| Formula | Space group | Case | Method | Remark | Result | observed |
|---|---|---|---|---|---|---|
| MnSnCl6 | P312 | - | hybrid DFT (HSE06) | not the ground state | calculated E_gap 2.22 eV | - |
| SnGeSeS | R3m | - | HSE06+D3 | - | V/N 24.0 Å³ per atom | - |
| ZnSbF5 | Cc | - | hybrid DFT (HSE06) | - | calculated E_gap 5.38 eV | - |
| Li4SeO5 | C2/c | O_i | r2SCAN with HSE06 band edges | - | ZPL position for hole capture by a center of charge -1 2.92 eV; E_rel (h⁺ capture at q = -1) 2.43 eV | - |
| YRhGe2 | Immm | V_Ge⁰, 4i, frac. coords. 0 0 0.42, μ_Ge at the Ge-rich limit | DFT (r2SCAN) | - | ΔEf without atomic relaxation 2.35 eV; Δμ_tot 0.0 μB | - |
| K3PoF | Pm-3m | - | r2SCAN+rVV10 | - | dNN(K–F) 2.64 Å; dNN(K–Po) 3.73 Å | - |
| Fe4O5F3 | P-1 | - | r2SCAN+U | - | effective density of states at the valence band edge at room temperature 1.3e+20 per cm³; VB1–VB2 splitting in the spin channel of the VBM 0.16 eV; absolute VBM↑–VBM↓ separation 0.12 eV | - |
| AlTa4Te4Se4 | F-43m | - | r2SCAN+rVV10 | - | magnetization 0.032 T | - |
| CrI2·2H2O | C2/m | - | r2SCAN+U+rVV10 | - | EFG tensor eigenvalue Vzz for I -12.7 ×10²¹ V/m²; EFG asymmetry (I) 0.21; absolute value of eQV_zz/h at the iodine nucleus 212 MHz; highest I NQR frequency 63.0 MHz | - |
| Hf3Ru5B2 | P4/mbm | - | DFT (r2SCAN) | - | calculated E_gap 0.00 eV | - |
| C20H18N2O6 | P-1 | - | r2SCAN+rVV10 | - | number of 2p electrons per nitrogen atom in filled states 3.1; N 2p-band center vs. VBM (occupied states) -5.51 eV | - |
| YCl3·6H2O | P2/c | - | r2SCAN+rVV10 | - | number of 4d electrons per yttrium atom in filled states 1.1; Y 4d-band center vs. VBM (occupied states) -2.77 eV; number of 2p electrons per oxygen atom in filled states 5.0; O 2p-band center vs. VBM (occupied states) -3.61 eV; number of 1s electrons per hydrogen atom in filled states 0.4; H 1s-band center vs. VBM (occupied states) -6.23 eV | - |
| alpha-alumina | R-3c | V_Al-C_Al associate | DFT (r2SCAN) | C_Al–v_Al(-5) may not be converged; the host may rearrange around C_Al(-2); v_Al can rearrange into a lower defect | pairing energy for C_Al⁻² + V_Al⁻³ ⇌ (C_Al–V_Al)⁻⁵ (positive if bound) -1.31 eV | - |
| Zr2Pd3Al | P63/mmc | - | DFT (r2SCAN) | - | number of 4d electrons per zirconium atom in filled states 2.9; zirconium 4d band centre (filled states only, Fermi level at zero) -2.08 eV; number of 4d electrons per palladium atom in filled states 9.2; palladium 4d band centre (filled states only, Fermi level at zero) -3.78 eV; number of 3p electrons per aluminum atom in filled states 2.4; aluminum 3p band centre (filled states only, Fermi level at zero) -3.11 eV | - |
| Ti3PdPtIn3 | P-6 | - | DFT (r2SCAN) | - | EFG tensor eigenvalue Vzz for Ti 4.53 ×10²¹ V/m²; EFG asymmetry (Ti) 0.34; absolute value of eQV_zz/h at the titanium nucleus 27.1 MHz; highest Ti NQR frequency 5.73 MHz; EFG tensor eigenvalue Vzz for Pd 0.84 ×10²¹ V/m²; EFG asymmetry (Pd) 0.14 | - |
| ZnMn11O16 | C222 | - | r2SCAN+U | - | me* 1.40 m₀ | - |
| delafossite CuFeO2 | R-3m | - | r2SCAN+U | - | magnetization 0.00 T; lowest energy among non-FM spin configurations, referenced to FM -10 meV per magnetic atom | saturation moment per atom = 1.25 μB (delafossite, rhombohedral, powder, in a saturating field, 8 K, pulsed-field magnetization) |
| BAs(110)/ZrSe2(0001) interface | - | - | r2SCAN+rVV10 | - | interface separation energy 0.29 J/m2; minimum interfacial distance 3.50 Å; interface dipole barrier -0.16 eV | - |
| RuPt5 | C2/m | - | DFT (r2SCAN) | - | worst-axis resistivity scaling figure of merit ρ0 × λ 10.3 ×10⁻¹⁶ Ω m² | - |
| Mg3Rh2IrSn3 | P-62m | - | DFT (r2SCAN) | - | EFG tensor eigenvalue Vzz for Sn 12.5 ×10²¹ V/m²; EFG asymmetry (Sn) 0.57 | - |
| Na5GaGe2 | P21/m | electrons | HSE06+SOC | - | peak relaxation-time-normalized power factor at room temperature with S at least 100 μV K⁻¹ in absolute value 1.5 ×10¹⁰ W/(m K² s); peak relaxation-time-normalized power factor at 600 K with S at least 100 μV K⁻¹ in absolute value 6.5 ×10¹⁰ W/(m K² s) | - |
| Ca2CrN3 | P-1 | temp. 600 K | DFT (r2SCAN) | - | a-axis κph within one 100 nm crystallite 1.9 W m-1 K-1; κL ∥ b (within one 100 nm grain) 2.8 W m-1 K-1; c-axis lattice thermal conductivity of a single 100 nm grain 3.0 W m-1 K-1 | - |
| Ba8PdPt4 | Cm | - | DFT (r2SCAN) | - | calculated band gap with SOC 0.00 eV | - |
| NbVO4 | P2/c | - | r2SCAN+U | - | Nb RMS displacement per axis at 298 K 0.060 Å; V RMS displacement per axis at 298 K 0.061 Å; O RMS displacement per axis at 298 K 0.073 Å | - |